DFT results

- Ag15BiAl8B8Se32 (P-4): r²SCANh calculated energy gap including spin-orbit interaction 1.33 eV, theoretical density 5.50 g/cm³, energy relative to competing phases 73 meV/atom
- Y2CoAl4Ge2 (I4/mmm): DFT (r2SCAN) PDOS(EF) of yttrium 4d orbitals per eV per atom of Y 0.44, PDOS(EF) of cobalt 3d orbitals per eV per atom of Co 0.27, PDOS(EF) of aluminum 3p orbitals per eV per atom of Al 0.080, PDOS(EF) of germanium 4s orbitals per eV per atom of Ge 0.004, PDOS(EF) of germanium 4p orbitals per eV per atom of Ge 0.084
- HgZn5Te6 (P3m1): DFT (PBEsol) frequency of the lowest Γ-point optical mode (negative values denote imaginary frequencies) 18.99 cm^-1, mean phonon thermal conductivity κph at a temperature of 300 K 2.904 W/(m·K), in-plane (⊥ c) lattice thermal conductivity at 300 K 3.548 W/(m·K), directionally averaged lattice thermal conductivity at 300 K without isotope scattering 2.968 W/(m·K)
- La2CoSi (R3m): hybrid DFT (HSE06) (remark: without LO-TO splitting) ω_max(Γ) 329 cm^-1
- magnesium sulphide (MgS) (P63mc), started as P63mc: PET-OMAD-S (machine-learned potential) E − E(P3m1) -1.42 meV/atom
- WC-type ruthenium monoboride, +2% biaxial strain in the (10-10) plane, other dimensions held: hybrid DFT (HSE06) frequency of the lowest Γ-point optical mode (negative values denote imaginary frequencies) 493.4 cm^-1
- double perovskite cesium silver indium bromide (Fm-3m): r²SCAN+rVV10 ΔEf -1.38 eV/atom
- HfZrNi (Fddd): DFT (r2SCAN) absolute value of the nuclear quadrupole coupling constant of zirconium 51.6 MHz, highest NQR transition frequency for Zr 14.9 MHz, principal component of the electric field gradient at the nickel site 2.87 ×10²¹ V/m², EFG asymmetry parameter η at the Ni site 0.80, absolute value of the nuclear quadrupole coupling constant of nickel 11.3 MHz, highest NQR transition frequency for Ni 6.20 MHz
- As2SSe2 (R-3m), +1.5% biaxial strain in the (0001) plane: CHGNet 0.3.0+D3(BJ) (machine-learned potential) frequency of the lowest Γ-point optical mode (negative values denote imaginary frequencies) -152.3 cm^-1
- tetragonal Sn(101)/rhombohedral RbLuO2(0001) interface: r²SCAN+rVV10 with HSE06 band edges (remark: this method failed a lab check: a barrier's change between two metals on one substrate) ΦBn 4.42 eV, ΦBp 0.754 eV
- Sc2ZrRu5B2 (P4/mbm): DFT (r2SCAN) L* 73, CIELAB a* (+ red, − green) -3, CIELAB b* -5, chroma (C*ab) 6
- CdZn4S3Se2 (I-4m2): PET-MAD-S 1.6 (machine-learned potential) isotropic shear modulus μ (Hill approximation) 26.94 GPa, aggregate Young's modulus Y (VRH) 71.12 GPa, elastic constant C11 109.8 GPa, elastic constant C12 31.41 GPa, elastic constant C13 54.78 GPa, elastic constant C33 91.19 GPa
- Y2SiMoO8 (C2), neutral yttrium vacancy (VY) (site 1 of 2), 24-atom cell: DFT (PBEsol) (remark: doubtful: it relaxed to a cell whose proportions differ from the given one's by over 8%) calculated width of the largest electronic gap close to EF 2.423 eV, calculated energy gap between occupied and unoccupied states 0.000 eV
- NaI3O8 (P-4), Na vacancy, site 1c at 0.5 0.5 0, in equilibrium with the phases into which the crystal would decompose: r²SCAN with HSE06 band edges formation energy E_f of the defect with charge -1 for a Fermi level at the top of the valence band 2.76 eV
- B19 TiPt (Pmma), +3% uniaxial strain along [010]: SG4 atomic volume 15.3 Å^3/atom; vs experimental value: unstrained TiPt (Pm-3m): volume = 16.26 Å³/atom (diffraction)
- Sr4TaVO8 (Cmmm): r²SCAN+U theoretical density 5.98 g/cm³